* Fe3Sn2 in R-3m, at 6 GPa: SevenNet-l3i5 (machine-learned potential) average volume per atom 15.4 Å³/atom
* LaBS3 in Pna21: r2SCAN average volume per atom 21.3 Å³/atom
* TiPdSi in P-62m, #189: SCAN+rVV10 average volume per atom 14.5 Å³/atom
* YTe3 in Cmcm, #63: vdW-DF-cx average volume per atom 29.3 Å³/atom
* Cu2MoO6 in C2/c, #15: r2SCAN average volume per atom 13.7 Å³/atom
* SrScZn2 in P4/mmm: r2SCAN average volume per atom 23.1 Å³/atom
* C8H6Br4 in P21/c, #14: r2SCAN+rVV10 average volume per atom 14.1 Å³/atom; vs expt.: volume = 14.36 Å³/atom (100 K, diffraction)
* Mo3Ni2 in C2/m, #12: SevenNet-l3i5 (machine-learned potential) average volume per atom 14.0 Å³/atom
* ordered Cd0.5Hg0.5Te in Pmn21, #31, at 1 GPa: PBEsol+D3(BJ) average volume per atom 32.5 Å³/atom
* ordered SrW0.5Mo0.5O3 in P21/c, #14: r2SCAN+U average volume per atom 13.0 Å³/atom
* Cs2NaNdBr6 in Fm-3m, #225: r2SCAN+rVV10 average volume per atom 36.8 Å³/atom
* rutile MgF2 in P42/mnm, #136: r2SCAN average volume per atom 10.8 Å³/atom; vs expt.: volume = 10.88 Å³/atom (diffraction)
* FeNiRh in Imm2: r2SCAN average volume per atom 12.5 Å³/atom
* Y2Zn2Al in P4/mbm, #127: r2SCAN average volume per atom 21.6 Å³/atom
* Ga2PN in Pmc21, #26: PET-OMAD-S+D3(BJ) (machine-learned potential) average volume per atom 14.9 Å³/atom
* Nb5Te8 in P312, #149: r2SCAN+rVV10 average volume per atom 25.8 Å³/atom
* LuIrO4 in P21/c: r2SCAN average volume per atom 12.2 Å³/atom
* SrPrEuNbO6 in P-1, #2: r2SCAN+rVV10 average volume per atom 14.7 Å³/atom
* MnFe6Ge in P-6m2, #187: r2SCAN average volume per atom 12.2 Å³/atom
* SrNi2TeO6 in R3, #146: r2SCAN+U average volume per atom 12.0 Å³/atom
* Ti2TcFe in P4/mmm, #123, spin-unpolarized: r2SCAN average volume per atom 13.8 Å³/atom
* TaNb2MoCo8 in P3m1, #156, at 5 GPa: HISS (remark: doubtful: the cell isn't fully relaxed) average volume per atom 13.1 Å³/atom
* CuGeTe4 in C2/m, #12: r2SCAN+rVV10 average volume per atom 25.1 Å³/atom
* BaZnTe2O7 in Ama2, #40: r2SCAN average volume per atom 14.3 Å³/atom; vs expt.: volume = 14.12 Å³/atom (296 K, diffraction)
* NiSi2S5 in Cmcm, #63: r2SCAN+rVV10 average volume per atom 20.2 Å³/atom
* K2SeCl2Br4 in I4/m, #87: MACE-MPA-0+D3(BJ) (machine-learned potential) average volume per atom 30.5 Å³/atom
* PtAuSn6 in C2/m: r2SCAN average volume per atom 27.1 Å³/atom
* NaCdInBr4 in P21/m, #11: r2SCAN+rVV10 average volume per atom 31.5 Å³/atom
* SrZnAsO in P-3m1, #164: r2SCAN average volume per atom 19.6 Å³/atom
* Cu3GeO4 in Pmn21, #31: r2SCAN average volume per atom 11.5 Å³/atom
* C6H10S2 in P21/c: r2SCAN+rVV10 average volume per atom 10.4 Å³/atom
* Tb2CuGe6 in Amm2, #38: r2SCAN average volume per atom 19.4 Å³/atom